Simulation summary

Compound  Symmetry  Case  Functional  Remark  Result  lab value
Co₄Zn₅  I4/mmm, No. 139  -  r²SCAN  -  crystal density 8.44 g/cc; cohesive energy 2.88 eV/atom; total DOS at the Fermi energy 0.724 per eV per atom  -
MnRu₂Sn  R-3m, No. 166  on the lattice of MnRu2Ga  GGA-PBEsol  -  net spin moment 0.00 μ_B/atom  -
YCo₅Ge₃  Cmcm, No. 63  -  r²SCAN  -  minimum cobalt–germanium bond distance d_min 2.27 Å; Co–Co nearest-neighbor distance 2.35 Å; minimum yttrium–germanium bond distance d_min 3.03 Å  -
half-Heusler LiMgP  -  -  r²SCANh  -  calculated band gap 2.35 eV  optical gap 2.43 eV (taken as a direct gap, at an unstated temperature)
YAlTeO₆  P-31c, No. 163  Te vacancy  r²SCAN with HSE06 band edges  -  ZPL energy for hole capture by the -2 charge state 3.03 eV; Franck–Condon relaxation energy on hole trapping by the -2 charge state 1.01 eV; PL peak position for radiative hole capture by the -2 charge state 2.02 eV; FWHM at 300 K of the luminescence from hole capture by a centre of charge -2 0.61 eV  -
(H3O)Cl  R3m  -  HSE  -  calculated band gap 6.82 eV  -
Sr₆BiAl(BO₃)₆  R-3, No. 148  neutral Al vacancy, Al-rich  r²SCAN  -  E_form 11.01 eV  -
In4BP5  R3m  on the lattice of Ga4BP5  r²SCAN  -  lowest optical phonon frequency at Γ (imaginary shown as negative) -42.47 1/cm  -
MgF₂(101) on InPO₄(010)  -  -  r²SCAN+rVV10 with HSE06 band edges  -  VBO (MgF₂ relative to InPO₄) -1.83 eV; CBO (MgF₂ relative to InPO₄) 3.28 eV  -
Ag₂ZnPbS₄  I-4, No. 82  -1.5% biaxial strain in the (001) plane, other dimensions held  PET-OMat-S (machine-learned potential)  -  lowest optical phonon frequency at Γ (imaginary shown as negative) 28.18 1/cm  -
AgGa₂AsSe₂  I-4m2, No. 119  -  r²SCAN+rVV10  -  minimum gallium–arsenic bond distance d_min 2.43 Å; minimum gallium–selenium bond distance d_min 2.44 Å; minimum silver–selenium bond distance d_min 2.63 Å  -
Sr3TeS2  Immm  La on Sr's site, site 4i at 0 0 0.32, in the growth that favours it most  r²SCAN+rVV10 with HSE06 band edges  -  defect formation energy at mid-gap -0.52 eV  -
NaCo(CO₃)₂  R-3, No. 148  -  r²SCAN+U  -  cobalt 3d occupation number per atom 7.1; band center ε_3d − E_VBM of occupied Co states -2.20 eV; carbon 2p occupation number per atom 1.4; band center ε_2p − E_VBM of occupied C states -6.21 eV; oxygen 2p occupation number per atom 4.8; band center ε_2p − E_VBM of occupied O states -3.39 eV  -
SrIr₆Ge₃Si  P-6m2, No. 187  -  r²SCAN  -  minimum iridium–silicon bond distance d_min 2.44 Å; minimum iridium–germanium bond distance d_min 2.48 Å; minimum strontium–germanium bond distance d_min 3.10 Å  -
Ba₂Pd₄In₃Sb  P-4m2, No. 115  -  r²SCAN  -  ε″ (interband, 0.5 eV) 67; ε″ (interband, 0.75 eV) 37; ε″ (interband, 1 eV) 34; ε″ (interband, 1.25 eV) 32; ε″ (interband, 1.5 eV) 28; ε″ (interband, 2 eV) 10  -
La₃CoSn₃  C2/m, No. 12  -  r²SCAN  -  PDOS(E_F) of lanthanum 5d orbitals per eV per atom of La 0.50; PDOS(E_F) of lanthanum 4f orbitals per eV per atom of La 0.042; PDOS(E_F) of cobalt 3d orbitals per eV per atom of Co 0.29; PDOS(E_F) of tin 5s orbitals per eV per atom of Sn 0.010; PDOS(E_F) of tin 5p orbitals per eV per atom of Sn 0.16  -
Hf₂Ru₃Sb₂  R3m, No. 160  -  r²SCAN  -  valence-band Fröhlich constant 0.255; binding energy of the hole polaron 7.9 meV; hole effective mass including the polaron correction 0.42 m_0; mean energy of the longitudinal polar phonons 31 meV  -
Sr₂ZnAsP  Cmc2₁, No. 36  -  r²SCAN + SOC  -  intrinsic carrier concentration at 600 K 4.5e+14 cm⁻³; intrinsic carrier concentration at 900 K 4.3e+16 cm⁻³  -
SrCr(PO₄)₂  C2/m, No. 12  -  r²SCAN+U  -  cell volume per atom 12.4 Å³ per atom  -
BiGaTeO₆  P312, No. 149  -  LDA  doubtful  m_e* 0.51 m_0  -
LuTi₂Al₃Ga  Fmm2, No. 42  -  PBEsol+DMFT  -  max. long-lived d moment (PM state) 0.319 μ_B; largest instantaneous d-shell magnetic moment 1.676 μ_B; mass enhancement factor 1.211  -
Sr4Cu3Al  Pmm2  -  r²SCAN  -  real part of the dielectric constant at a wavelength of 633 nm -6.2; imaginary part of the dielectric function at 633 nm 9.5  -
GaHfSe₃  P-3m1, No. 164  -  r²SCAN+rVV10  -  E_f -1.20 eV/atom  -
Zr3C  P-3m1  -  r²SCAN  -  largest site-resolved magnetic moment 0.09 μ_B; J_s 0.00 T; modulus of the electron spin polarization P(E_F) 0.00 %  -